[r2SCAN+U+rVV10] CsNaV2Br8 (cesium sodium vanadium bromide) (R-3): effective density of states in the valence band at 300 K = 7.8e+20 cm^-3, valence-band separation E_v1 − E_v2 within the VBM spin channel = 0.00 eV, absolute VBM↑–VBM↓ separation = 1.12 eV
[HSE06] Ca2AgF6 (calcium silver fluoride) (P-1): computed E_g^dir = 3.03 eV
[r2SCAN] Sr3Ga4Ge2 (strontium gallium germanide) (C2/m): Sr 4d partial density of states at the Fermi level per eV per Sr atom = 0.40, Ga 4s partial density of states at the Fermi level per eV per Ga atom = 0.017, Ga 4p partial density of states at the Fermi level per eV per Ga atom = 0.21, Ge 4s partial density of states at the Fermi level per eV per Ge atom = 0.016, Ge 4p partial density of states at the Fermi level per eV per Ge atom = 0.15
[r2SCAN+rVV10] K2UTe3 (C2/m): U–Te nearest-neighbor distance = 3.08 Å, K–Te nearest-neighbor distance = 3.36 Å
[r2SCAN] YTe/ZnSe(110) interface: interfacial energy σ = -0.82 J m⁻²
[r2SCAN+U] Rb5Ce2F12 (C2/m): heat of formation = -3.6 eV/atom
[r2SCAN with spin–orbit coupling] BaZn2Sb2 (Pnma) (remark: The undoped crystal's own electrons and holes change the coefficient by 10 μV/K or more up to 10¹⁹ per cm³ at 300 K, up to 10²⁰ at 600 K and up to 10²⁰ at 900 K, and the second set's often at heavier doping and lower temperature too. Those values, of which some even have their sign reversed, hang on the overlap, and on giving electrons and holes the same relaxation time. r2SCAN can close a real gap. HSE06 gives these bands a gap of 0.05 eV): n_i at 300 K = 1.3e+19 cm^-3, n_i at 600 K = 3.1e+19 cm^-3, n_i at 900 K = 5.6e+19 cm^-3
[r2SCAN] SrAcON (P4/mmm): in-plane electron effective mass m*_ab = 0.30 mₑ, electron mass parallel to the c-axis = 1.3 mₑ
[r2SCAN] alpha′-FeCo: bulk elastic modulus = 201 GPa; vs experimental value: bulk modulus = 188 GPa (300 K)
[r2SCAN] x-Ca2SiO4: elastic shear modulus = 26.1 GPa, elastic modulus = 70.5 GPa, Poisson's ratio ν = 0.35, density ρ = 2.88 g cm⁻³, bulk modulus B = 65.0 GPa, A^U = 4.1; vs experimental value: Ca2SiO4 (orthorhombic): density = 2.97 g/cm³ (second of two orthorhombic forms listed); Ca2SiO4 (phase not stated): Young's modulus = 140 GPa
[HSE06] Cs2NaCeBr6 (Fm-3m): computed E_g^dir = 4.80 eV
[r2SCAN] Pd5Cu4Ga intermetallic (P4/mmm): computed bandgap energy = 0.0 eV
[HSE06] TlMnCl3 (Pnma): computed bandgap energy = 5.2 eV
[r2SCAN] Ta2C/InGaP2(110) interface: interfacial energy σ = 0.94 J m⁻²
[r2SCAN] Zr3NiIr2Zn2Ga (Amm2): Re(ε) at 633 nm = 6.0, absorptive part ε_2 of the complex permittivity for 633 nm light = 23
[r2SCAN] Cs3GaGe2O7 (C2/c): volume = 20 Å3/atom